With HSE, we obtain for a (100)-oriented surface of Si1 V7 in I4/mmm, No. 139 (t_film = 8.4 Å) a work function of 4.63 eV.

With r2SCAN with HSE06 band edges, we obtain for a vanadium-on-Ca antisite in CaV2O6 (calcium metavanadate) in C2/m, No. 12 a (+3/+2) thermodynamic transition level above the valence band edge of 1.22 eV, a (+3/+2) thermodynamic transition level below the conduction band edge of 3.29 eV, a (+2/+1) thermodynamic transition level above the valence band edge of 2.08 eV, a (+2/+1) thermodynamic transition level below the conduction band edge of 2.43 eV, a (+1/0) thermodynamic transition level above the valence band edge of 3.17 eV and a (+1/0) thermodynamic transition level below the conduction band edge of 1.34 eV.

With r2SCAN, with independent particles, we obtain for Ho6 S4 Zn1 in Cmcm, No. 63 an extinction coefficient κ of the film at a wavelength of 365 nm of 1.49 and a film RI at 365 nm of 1.73.

Calculations on Mg6CuIn2 in P-62m with r²SCAN yield a theoretical electronic band gap of 0.00 eV.

Calculations on V5Te4 in I4/m with PBEsol+DMFT yield a long-time d-shell moment in the paramagnet (maximum over sites) of 0.504 μB, a maximum instantaneous local moment of a d shell of 1.940 μB and a quasiparticle mass renormalisation of 1.706.

With r²SCAN, we obtain for Al3 Rh1 Zr3 in Cmcm, No. 63 a CIELAB lightness L* of 76, a CIELAB red-green coordinate a* of -1, a colour coordinate b* of 6 and a CIELAB chroma of 6.

Calculations on free holes in LaCuOSe (lanthanum copper oxyselenide) in P4/nmm, No. 129 with r2SCAN with spin–orbit coupling yield a thermopower S with 1e+18 carriers/cm³ at 600 K of 645 uV/K, a thermopower S with 1e+19 carriers/cm³ at 600 K of 448 uV/K, a thermopower S with 1e+20 carriers/cm³ at 600 K of 260 uV/K and a thermopower S with 1e+21 carriers/cm³ at 600 K of 104 uV/K.

Calculations on Au3 Ti2 Zn3 in R3m, No. 160 with r²SCAN yield a compression modulus of 142 GPa.

With r²SCAN, we obtain for Hf3Fe4Al in R-3m an E_form of -0.14 eV per atom.

As measured, PbTiO3 (P4mm) has a volume of 12.66 Å³/atom (90 K, diffraction). With r²SCAN, we obtain for PbTiO3 (lead titanate) in P6_3mc, No. 186 a volume per atom of 15.6 A^3/atom.

With r²SCAN, we obtain for Be5 Pt1 in F-43m, No. 216 a vibrational contribution to the free energy at 50 K of 85 meV atom⁻¹, a vibrational contribution to the free energy at 100 K of 84 meV atom⁻¹, a vibrational contribution to the free energy at 200 K of 78 meV atom⁻¹, a vibrational contribution to the free energy at 298 K of 67 meV atom⁻¹, a vibrational contribution to the free energy at 600 K of 1 meV atom⁻¹ and a vibrational contribution to the free energy at 1000 K of -140 meV atom⁻¹.

Calculations on Sr3Zn2Sb4 in C2/m with r2SCAN+rVV10 yield a small-sphere absorption in water over the 400–700 nm range of 6.9 μm²/μm³ and a small-sphere absorption in water over the 700–1350 nm range of 1.5 μm²/μm³.

Calculations on Fe substituting for Ni (Fe_Ni) (next to 3 Al, 1 Cu, 4 Hf and 3 Ni) in Al2 Cu1 Hf2 Ni3 in P3m1, No. 156 (16.7% Fe-doped) with r2SCAN+SOC yield a near-Fermi-level density of states (DOS, window half-width ≈ 0.4 eV) of 0.527 states/eV per atom.

In experiments on LiAlSi2O6 (C2/c), the shear modulus is 72 GPa (spodumene, single crystal, 298 K, isotropic average) and the Poisson's ratio is 0.26 (spodumene, isotropic Voigt-Reuss-Hill average from single-crystal elastic constants). In experiments on LiAlSi2O6 (keatite type, P41212), the Young's modulus is 118 GPa (ceramic). With r2SCAN+rVV10, we obtain for alpha-spodumene (LiAlSi2O6) a shear modulus of a randomly oriented polycrystal of 87.0 GPa, an aggregate Young's modulus of 219 GPa, a Poisson's ratio (polycrystalline average) of 0.258, a second-order elastic constant C11 of 235 GPa, a second-order elastic constant C12 of 100 GPa and a second-order elastic constant C13 of 108 GPa.

With r2SCAN+rVV10, we obtain for TiC (100) (Fm-3m) on TiAlN2 (001) (P4/mmm) [rock salt (100)] a W_sep of 4.48 J/m², a smallest cross-interface atomic separation of 2.06 Å and a contact potential across the interface of 2.86 eV.

Calculations on Al1 Hf1 Pt2 in P6_3/mmc, No. 194 with r²SCAN yield an E_form of -1.23 eV per atom.